Computed values

Fm-3m NaCl(100) on Fddd BaAu2P4(111), fit 2
functional: r2SCAN+rVV10 with HSE06 band edges
VBO (film relative to the substrate): -4.00 eV
CBO (film relative to the substrate): 1.92 eV

MnCaTl2Br6 [No. 148]
functional: r2SCAN+U+rVV10
thallium 6s occupation number per atom: 2.0
occupied Tl 6s band center relative to the valence band maximum: -3.34 eV
thallium 6p occupation number per atom: 0.8
manganese 3d occupation number per atom: 5.2
occupied Mn 3d band center relative to the valence band maximum: -3.03 eV
bromine 4p occupation number per atom: 5.6

MgInAlTe4 [I-4], at 300 K
functional: r2SCAN+rVV10
percentage ratio of third-order to harmonic forces under classical thermal sampling: 20
Γ_4ph as a percentage of Γ_total for heat-carrying phonons: 9
percent of lattice heat conduction due to interband phonon tunneling: 1

CaMgPt [P-62m]
functional: DFT-r2SCAN
stiffness matrix element C11: 106 GPa
stiffness matrix element C12: 43.1 GPa
stiffness matrix element C13: 53.6 GPa
stiffness matrix element C33: 102 GPa
stiffness matrix element C44: 40.7 GPa

Ti4FeTe8 [No. 12]
functional: r2SCAN+rVV10
formation energy per atom: -0.73 eV/atom

BiLa5Se4 [No. 71]
functional: r2SCAN+rVV10
theoretical VBM–CBM gap: 0.00 eV

HfO2 (10-1) [P21/c]/CaSb2O6 (10-11) [P-31m]
functional: r2SCAN+rVV10
work of separation per unit area: 1.78 J/m2
shortest distance across the interface: 1.93 Å
interfacial dipole energy: 0.346 eV

YSiGe [No. 191], (2,2) superlattice
functional: mBEEF
D(E) averaged from about 0.4 eV below to about 0.4 eV above EF: 0.481 states/eV per atom

Ga3AlO6 [P-1], Mg on Ga's site, site 2i at 0.08 0.32 0.19
functional: r2SCAN with HSE06 band edges
remark: further charges may be stable
full width at half maximum of the emission band at 300 K for electron capture at charge 0: 0.70 eV

Al4ZnCu8 [No. 25]
functional: DFT-r2SCAN
Cu 3d partial density of states at the Fermi level per eV per Cu atom: 0.068
Zn 3d partial density of states at the Fermi level per eV per Zn atom: 0.008
Al 3p partial density of states at the Fermi level per eV per Al atom: 0.29

Fe7Mn [No. 229]
functional: DFT-PBEsol
lowest zone-center optical phonon frequency (negative if imaginary): 179.3 cm⁻¹

Zn2Ba2ClF7 [No. 11]
functional: DFT-r2SCAN
modulus of rigidity (G): 28.6 GPa
elastic modulus (E): 74.9 GPa
Poisson ratio (ν): 0.31
density ρ: 5.02 g/cm³
bulk modulus: 64.4 GPa
elastic anisotropy index Aᵁ: 0.44

Zr4AlN3 [No. 194]
functional: the RPA on the bulk modulus (on r2SCAN's orbitals)
random phase approximation (RPA) bulk modulus B: 192 GPa

Er2BaTe4 [No. 62]
functional: r2SCAN+rVV10
compression modulus: 46 GPa

Y3As2Te [No. 164]
functional: r2SCAN+rVV10
shortest Y–As bond length: 2.83 Å
shortest Y–Te bond length: 3.14 Å

calcium magnesium nitride [No. 164]
functional: DD-r2SCANH
theoretical VBM–CBM gap: 3.98 eV
measured: band gap 3.25 eV (powder, optical reflectance)

CdPb5SeTe5 [No. 156]
functional: DFT-PBEsol
CBM effective mass: 0.16 m₀

(010) Ga16In8PN23 surface [No. 6]
functional: DFT-r2SCAN
specific surface energy: 1.41 J/m2

AuTl2RbO2 [No. 58]
functional: r2SCAN+rVV10
rubidium 4p occupation number per atom: 5.9
occupied Rb 4p band center relative to the valence band maximum: -10.36 eV
thallium 6s occupation number per atom: 1.6
occupied Tl 6s band center relative to the valence band maximum: -4.38 eV
thallium 6p occupation number per atom: 1.0
occupied Tl 6p band center relative to the valence band maximum: -2.76 eV

YSc2GaN4 [Pmm2]
functional: r2SCAN+rVV10
CBM effective mass: 0.75 m₀

vanadium dioxyfluoride [No. 53]
functional: DFT-r2SCAN
formation energy per atom: -2.59 eV/atom

Sn8Cu2AgIn [No. 139]
functional: DFT-PBEsol
lowest zone-center optical phonon frequency (negative if imaginary): 30.53 cm⁻¹

InKO2 [No. 194], biaxial ε∥ = -1%, (11-20) plane
functional: DFT-HSE06
volume per atom: 14.3 Å³/atom

LiGeF5 [C2/c]
functional: DFT-r2SCAN
stiffness matrix element C44: 13.7 GPa
stiffness matrix element C55: 35.7 GPa
stiffness matrix element C66: 9.2 GPa
stiffness matrix element C15: 0.3 GPa
stiffness matrix element C25: 9.6 GPa
stiffness matrix element C35: -29.8 GPa

HfGa2-type Al2Ti
functional: DFT-r2SCAN
ω_max: 394 cm⁻¹
DOS-weighted average phonon frequency ωav: 265 cm⁻¹
Debye characteristic temperature from the first moment of the phonon spectrum: 508 K
max. phononic bandgap width: 0 cm⁻¹
vibrational energy at 0 K: 49.2 meV/atom
cv at 298 K: 0.638 kJ/(kg K)

SbTe2 [R-3m]
functional: r2SCAN+D4
formation energy per atom: -0.05 eV/atom

TiPb3O4 [No. 62]
functional: r2SCAN+U+rVV10
total magnetic moment per atom: 0.00 Bohr magnetons per atom

Mo2Co2NaO10H3 [No. 12]
functional: r2SCAN+U
volume per atom: 11.2 Å³/atom

CsAg3Se2 [C2/m], electrons
functional: r2SCAN + spin-orbit coupling
remark: The undoped crystal's own electrons and holes change the coefficient by 10 μV/K or more up to 10¹⁸ per cm³ at 600 K and up to 10¹⁹ at 900 K, and the second set's often at heavier doping and lower temperature too. Those values hang on the gap, and on giving electrons and holes the same relaxation time. r2SCAN usually makes a gap too narrow. HSE06 gives these bands a gap of 0.94 eV
(S²σ/τ)_max at T = 300 K: 1.7 ×10¹⁰ W/(m K² s)

CdMgSeTe [Pmn21]
functional: DFT-PBEsol
transverse sound velocity vt of the polycrystalline aggregate: 1.728 km/s
ΘD (elastic): 186.1 K

FeNaP2O6F2 [No. 14]
functional: r2SCAN+U shifted to the HSE06 gap
589 nm refractive index along an indicatrix axis inclined at 44° to a: 1.65
index of refraction along b at a wavelength of 589 nm: 1.65
refractive index n for 589 nm light polarised at 38° to the c axis: 1.66

AgBr [P42/mnm]
functional: DFT-PBEsol
remark: doubtful
εs: 6.8
measured: AgBr (face centered cubic, Fm-3m): static permittivity 13.1